{"compound": "tetragonal diiron arsenide", "space_group": "P4/nmm", "method": "optB88-vdW", "spin magnetic moment of Fe [μ_B]": 2.20, "measured": "ordered moment 2.05 μB (for Fe, 290 K, Fe II site)"}
{"compound": "orthorhombic Fe3Al2Si4", "space_group": "Cmcm", "method": "OFR2", "spin magnetic moment of Fe [μ_B]": 0.00}
{"compound": "Fe2GeO4", "space_group": "Fd-3m", "method": "B3LYP", "spin magnetic moment of Fe [μ_B]": 3.48, "measured": "ordered moment 4.05 μB (for Fe, 1.8 K, neutron powder diffraction)"}